First-principles data

With r²SCAN, we obtain for CmAsO₄ (space group I4₁/a) a conduction-band effective mass of 0.52 m0.
Calculations on a (112)-oriented surface of Rh₂PdIn₃Ge₄ (space group I4/mmm) with r²SCAN yield an E_vac − E_F of 4.3 eV.
With GGA-PBEsol, we obtain for Sc₄TiSb₅ (space group I4/mmm) a frequency of the lowest Γ-point optical mode (negative values denote imaginary frequencies) of 39.85 1/cm.
Calculations on electrons in bismuth tantalate (space group Pnc2) with HSE06 with spin–orbit coupling yield a highest power factor normalised by the relaxation time at 300 K of 15 ×10¹⁰ W/(m K² s), a highest power factor normalised by the relaxation time at 600 K of 28 ×10¹⁰ W/(m K² s) and a highest power factor normalised by the relaxation time at 900 K of 35 ×10¹⁰ W/(m K² s).
With r²SCAN, we obtain for Sr₂Ir₃CuGa₄ (space group P-4m2) an Im ε_inter at ħω = 3 eV of 10 and an Im ε_inter at ħω = 5 eV of 4.8.
Calculations on Sr₃BPO₃ (space group P6₃/mmc) with r²SCAN yield a volume of 19 Å³ per atom. In the lab, it shows a volume of 19.02 Å³/atom (diffraction).
With HSE, we obtain for RbAg₃Se₂ (space group C2/m) a minimum atomic pair distance r_min of 2.609 Å.
Calculations on NiFeV₄O₁₂ (space group C2) with r²SCAN+U and HSE06 (remark: signs depend on the cell's orientation) yield a piezoelectric constant d34 of -7.3 pC/N and a piezoelectric constant d36 of 10.1 pC/N.
Calculations on Hf2ZrMn (space group Cmcm) with r²SCAN (remark: With all its spins parallel, the crystal lies 21 meV per spin above this order in r2SCAN, which is far less than in the model. So its spins don't follow the model, and none of these values can be relied on) yield a Néel temperature T_N of 423 K, a molecular-field ordering temperature of 598 K, a Weiss temperature of 226 K, a bandwidth of the spin-wave dispersion of 178 meV and a maximum magnon velocity v_max of 34 km s⁻¹.
Calculations on ordered Hf₀.₅Zr₀.₅Zn (space group P4/mmm) with r²SCAN yield an electronic density of states N(E_F) with SO coupling of 0.18 per eV per atom and a spin-orbit-corrected cohesive energy E_coh of 3.92 eV/atom.
Calculations on zirconium nitride fluoride (space group R-3m) with r²SCAN yield a stiffness matrix element C11 of 312 GPa, a stiffness matrix element C12 of 148 GPa, a stiffness matrix element C13 of 131 GPa, a stiffness matrix element C33 of 236 GPa, a stiffness matrix element C44 of 102 GPa and a stiffness matrix element C14 of 55.6 GPa.
Calculations on Y₂Ru₂In₃ (space group C2/m) with r²SCAN yield a 400–700 nm absorption cross section per volume of a sphere in water in the small-particle limit of 15 μm²/μm³ and a 700–1350 nm absorption cross section per volume of a sphere in water in the small-particle limit of 6.1 μm²/μm³.
Calculations on Mg₅VO₆ (space group C2/m) with MACE-MPA-0 (machine-learned potential) yield a volume of 10 Å³ per atom.
Calculations on palladium substituting for indium in non-crystalline O₀.₅₇₁₄In₀.₁₄₂₉Ga₀.₁₄₂₉Zn₀.₁₄₂₉ (mean over sites) with HSE (remark: this method missed its lab check; a learned potential made the glass) yield a vertical level position in the gap measured from E_V, charge change -3 to -2 of 2.55 eV and a vertical transition level (-3 → -2), depth below the conduction band minimum of 0.09 eV.
With r²SCAN+rVV10, we obtain for Au₂PoS (space group Cm) a spectral width of the hyperbolic regime of 0.02 eV and an average interband ε₂ between 800 and 2500 nm of 9.8.
With MACE-MPA-0 (machine-learned potential), we obtain for Ag2GeTeO6 (space group R3) a frequency of the lowest Γ-point optical mode (negative values denote imaginary frequencies) of 71.99 1/cm.
Calculations on Y₈P₃NSe₄ (space group R-3m) with r²SCAN yield an E_form of -2.0 eV/atom.
With GGA-PBEsol, we obtain for KBa₂BiO₅ (space group Immm) (-3% biaxial strain in the (010) plane) a volume of 18 Å³ per atom.
Calculations on LaMnRuC₂ (space group I-4m2) with r²SCAN yield a B_0 of 147 GPa.
With TM, we obtain for NdTeCl (space group P4/nmm) a computed band-gap energy of 0.2 eV.
Calculations on huntite-type neodymium aluminum borate (at 300 K) with r²SCAN yield a frequency below which phonons contribute 50% of κ_L in 100 nm grains of 132 1/cm and a frequency below which phonons contribute 90% of κ_L in 100 nm grains of 301 1/cm.
With r²SCAN, we obtain for tin (space group I4₁/amd) a Re(ε) at 633 nm of -37 and an imaginary permittivity ε″ at 633 nm of 21.
Calculations on RaSrBr₄ (space group R-3m) with PET-MAD-S 1.6+D3(BJ) (machine-learned potential) yield a frequency of the lowest Γ-point optical mode (negative values denote imaginary frequencies) of 40.88 1/cm.
With r²SCAN with spin–orbit coupling, we obtain for MnNiZn₂ (space group I4/mmm) a Ni orbital moment for magnetization along the a axis of 0.027 Bohr magnetons.
Calculations on MnGeON (space group P4/nmm) with r²SCAN+rVV10 yield an Im ε_inter at ħω = 0.5 eV of 7.3, an Im ε_inter at ħω = 0.75 eV of 4.9, an Im ε_inter at ħω = 1 eV of 3.6, an Im ε_inter at ħω = 1.25 eV of 2.9, an Im ε_inter at ħω = 1.5 eV of 2.7 and an Im ε_inter at ħω = 2 eV of 3.4.
With r²SCAN, we obtain for Sc2Pd5Ag (space group Pbam) an average QTAIM atomic volume of Sc of 10.0 Å3, an average QTAIM atomic volume of Pd of 18.1 Å3 and an average QTAIM atomic volume of Ag of 17.2 Å3.
Calculations on CsMnInF₆ (space group Imma) with HSE yield a computed smallest direct band-gap energy E_g,dir of 3.56 eV.
With r²SCAN, we obtain for Pd₆CuIn (space group P4/mmm) a V_zz at the Cu nucleus of -0.30 ×10²¹ V/m², an asymmetry parameter η of the Cu EFG tensor of 0.00, an unsigned quadrupole coupling constant (QCC) of Cu of 1.57 MHz, a highest pure quadrupole resonance frequency of copper of 0.787 MHz, a V_zz at the In nucleus of -0.85 ×10²¹ V/m² and an asymmetry parameter η of the In EFG tensor of 0.00.
Calculations on Sc4Pd4SnPb (space group P4/m) with HSE yield a volume of 19 Å³ per atom.
Calculations on V₃W (space group Fm-3m) with r²SCAN yield a plasma frequency of 5.24 eV, a root-mean-square Fermi velocity of 3.49 ×10⁵ m/s and a product of electrical resistivity ρ and carrier mean free path λ of 7.08 ×10⁻¹⁶ Ω m².
With r²SCAN, we obtain for Ag₃AuIn₃O₈ (space group P-1) an Au-projected spin moment magnitude from a calculation with spin-orbit coupling of 0.29 Bohr magnetons.
With r²SCAN, we obtain for Dion–Jacobson RbLaNb₂O₇ (space group Imma) a formation energy relative to the convex hull of 11 meV per atom, a cohesive energy of the solid of 6.50 eV/atom and a density ρ of 5.16 g/cm³.